DFT results

Q: What does r2SCAN give for the (031) surface of TlF3 in Pnma (ending in Tl over 2 F)?
A: The filled surface-state position with respect to the VB maximum is 0.30 eV and the average surface stress (f$_{xx}$ + f$_{yy}$)/2 (positive in tension) is 0.1 N/m.

Q: What does r2SCAN+rVV10 give for C4H18Cl4MnN8O4 in P21/c?
A: The Mn local moment is 4.22 μB.

Q: What does r2SCAN give for BaGe$_{4}$O$_{9}$ (barium tetragermanate) in P321?
A: The ordinary refractive index is 1.807 and the refractive index for light polarized along the c axis is 1.786.
When it is measured, the refractive index is 1.797 (at 589 nm, in the basal plane, polarizing microscope) and the refractive index is 1.783 (at 589 nm, along c, polarizing microscope).

Task: estimate the HSE06 result for Ba2H2O in Ibam.
Answer: calculated band gap E$_{g}$ 3.50 eV